First-principles data

1. monoclinic MgSc₅ [#8]: r²SCAN largest sphere-integrated spin magnetic moment 0.45 μB
2. Sr2VMoO6 [Pmmm]: r²SCAN+U largest sphere-integrated spin magnetic moment 1.33 μB
3. orthorhombic VMnTlS₃ [#63]: r²SCAN largest sphere-integrated spin magnetic moment 3.65 μB, energy difference E_non-AM − E_AM between the most stable non-altermagnetic and altermagnetic orders -105 meV per magnetic atom
4. orthorhombic PdUGe [#62]: r²SCAN largest sphere-integrated spin magnetic moment 2.38 μB, energy difference E_non-AM − E_AM between the most stable non-altermagnetic and altermagnetic orders -120 meV per magnetic atom
5. TiCuZn2 [P4/mmm]: r²SCAN largest sphere-integrated spin magnetic moment 0.79 μB
6. Eu2Ge2Se5 [P21/c]: r²SCAN+rVV10 largest sphere-integrated spin magnetic moment 6.85 μB, avg. spin splitting (VBM − 1 eV to VBM) 0.001 eV, average spin splitting in the lowest 1 eV of unoccupied states 0.010 eV, energy difference E_non-AM − E_AM between the most stable non-altermagnetic and altermagnetic orders 0.6 meV per magnetic atom; vs observed: ordered moment = 7 μB (for Eu, 2.2 K, saturation magnetisation at 5.5 T)
7. triclinic MgMn₂P₂O₈F₂ [#2]: r²SCAN+U largest sphere-integrated spin magnetic moment 3.39 μB
8. NbV4Ru5 [P4/mmm]: r²SCAN largest sphere-integrated spin magnetic moment 0.62 μB